DFT results

When MgTiCu₄Al₂ (space group No. 123) is calculated with DFT-r2SCAN, the volume per atom is 13.6 Å³ per atom.
We ran r2SCAN+rVV10 on Hf₄WC₄N (space group No. 87) and found that its volume per atom is 11.8 Å³ per atom.
When Mg₂Hg₄Se₅S (space group No. 8) ((100) in-plane biaxial strain of +0.75%) is calculated with DFT-HSE06, the volume per atom is 27.9 Å³ per atom.
When CsYS2 (space group R-3m) is calculated with DFT-HSE06, the volume per atom is 29.0 Å³ per atom.
We ran DFT-r2SCAN on La₂₄Ti₁₁GeO₆₀ (space group No. 6) and found that its volume per atom is 15.5 Å³ per atom.
We ran DFT-PBEsol on HfV3CN2 (space group Imm2) and found that its volume per atom is 10.5 Å³ per atom.
When Sc2Te3 (space group C2/c) (at 4 GPa) is calculated with DFT-PBEsol, the volume per atom is 26.4 Å³ per atom. When Sc2Te3 (Fddd) at ambient pressure is measured, the volume is 29.41 Å³/atom (298 K, diffraction).
When Fe₂NiAlC (space group No. 123) is calculated with MS-PBEl, the volume per atom is 10.5 Å³ per atom.
When TcBr3 (space group P63/mcm) is calculated with r2SCAN+rVV10, the volume per atom is 27.7 Å³ per atom. Experimentally, TcBr3 (Pmmn) has a volume of 26.39 Å³/atom (149 K, diffraction).
When Ir₅Pd (space group No. 123) is calculated with BLYP, the volume per atom is 15.4 Å³ per atom.
When Ca3HgBr8 (space group R-3m) is calculated with r2SCAN+rVV10, the volume per atom is 31.5 Å³ per atom.
When RbZn₂Cl₅ (space group No. 5) is calculated with DFT-HSE06, the volume per atom is 30.4 Å³ per atom.
We ran MACE-MPA-0+D3(BJ) (machine-learned potential) on GaIn3Sb2PAs (space group Pm) and found that its volume per atom is 29.4 Å³ per atom.
We ran TM on Ni₂GaSb (space group No. 187) and found that its volume per atom is 15.2 Å³ per atom.
When ZnGa₂Br₈ (space group No. 12) is calculated with r2SCAN+rVV10, the volume per atom is 30.0 Å³ per atom.
When TiAu₄ (space group No. 87) (uniaxial [110] strain of +1.5%) is calculated with DFT-r2SCAN, the volume per atom is 17.0 Å³ per atom.
When SrCrTiO₆ (space group No. 2) is calculated with DFT-r2SCAN, the volume per atom is 13.4 Å³ per atom.
When SrCu₃O₄ (space group No. 65) is calculated with DFT-r2SCAN, the volume per atom is 13.3 Å³ per atom.
We ran r2SCAN+U on VBO3 (space group P21/m) and found that its volume per atom is 9.5 Å³ per atom. In the lab, VBO3 (R-3c) shows a volume of 8.64 Å³/atom (diffraction).
When MnAg2Au9 (space group P4/mmm) is calculated with DFT-r2SCAN, the volume per atom is 17.3 Å³ per atom.
We ran DFT-PBEsol on magnesium orthotitanate (Mg₂TiO₄) (space group No. 74) (at 4 GPa) and found that its volume per atom is 10.4 Å³ per atom.
When V₇Tc₇Ni₃Al₄B₁₄ (space group No. 38) is calculated with DFT-PBEsol, the volume per atom is 9.8 Å³ per atom.
When Sc2TaCo5B2 (space group P4/mbm) is calculated with revTPSS, the volume per atom is 11.4 Å³ per atom.
When Mg₄HgO₅ (space group No. 12) is calculated with PET-MAD-S 1.6 (machine-learned potential), the volume per atom is 10.4 Å³ per atom.